Calculated properties

Task: estimate the TASK result for Ruddlesden-Popper distrontium titanate (+2.25% shear deformation between [001] and [110]).
Answer: theoretical band gap 2.83 eV
In the lab, unstrained Sr2TiO4 (I4/mmm) shows a band gap of 3.5 eV (powder, UV-Vis against BaSO4).

Q: What does r2SCAN give for hafnium digermanide in Amm2?
A: The bulk modulus is 120 GPa.

Task: estimate the r2SCAN with HSE06 band edges result for phosphorus-site carbon in trimagnesium diphosphide in Ia-3 (crystallographic site 8a located at 0, 0, 0) (remark: further charges may be stable).
Answer: transition level above valence band (0/-1) 0.54 eV and transition level below conduction band (0/-1) 1.71 eV

Task: estimate the r2SCAN+rVV10 result for K4LiPa3S8 in R-3m.
Answer: magnetic moment 0.25 μB/atom

Task: estimate the BLYP result for neutral antisite tantalum on the aluminum sublattice in YTaAl in P4/nmm (24-site supercell).
Answer: density of states within about 0.4 eV of the Fermi level 0.972 states/eV per atom

Task: estimate the r2SCAN result for double perovskite Ba2MgTeO6.
Answer: mean phonon frequency (Ba) 119 cm-1, mean phonon frequency (Mg) 276 cm-1, mean phonon frequency (Te) 263 cm-1 and mean phonon frequency (O) 410 cm-1

Task: estimate the HSE06+D3(BJ) result for C18H12N4 in P-1 (remark: doubtful).
Answer: hole mass (harmonic mean over directions) 0.769 m_e

Task: estimate the r2SCAN result for SrAg4Bi2 in R-3m.
Answer: reflectance (450 nm) 46 %, reflectance (550 nm) 52 %, reflectance (633 nm) 54 % and reflectance (650 nm) 54 %

Task: estimate the r2SCAN result for Ga2PBi in P-4m2.
Answer: volume 25.6 Å³/atom

Task: estimate the r2SCAN+rVV10 result for Cu2InBS4 in I-4.
Answer: theoretical widest gap near the Fermi level 1.540 eV and theoretical gap between filled and empty levels 1.540 eV

Q: What does r2SCAN with HSE06 band edges give for oxygen-site chlorine in gallium(III) iodate in P63 (6c site (0.05, 0.22, 0.89))?
A: The emission width at 300 K (hole capture at charge 0) is 0.69 eV.

Q: What does r2SCAN+rVV10 give for C12H10N2O4S in P-1?
A: The formation energy is -0.14 eV/atom.

Q: What does r2SCAN+U give for ZnMnP2O7 in P-1?
A: The electron density of states mass is 0.48 m_e, the effective density of conduction states at 300 K is 8.5e+18 per cm³, the distance to the next conduction band of its spin is 1.22 eV, the hole mass is 29 m_e, the hole density of states mass is 18 m_e and the effective density of valence states at 300 K is 2e+21 per cm³.

Q: What does r2SCAN give for Cd6S4TeSe in Cm?
A: The formation energy is -0.76 eV/atom.

Q: What does r2SCAN give for K2PbP4O12 in I-4 (remark: signs depend on the cell's orientation)?
A: The second-harmonic coefficient (d14) is -0.22 pm/V and the second-harmonic coefficient (d31) is -0.05 pm/V.

Task: estimate the r2SCAN result for HfGaB4 in Immm.
Answer: density of states within about 0.2 eV of the Fermi level 0.179 states/eV per atom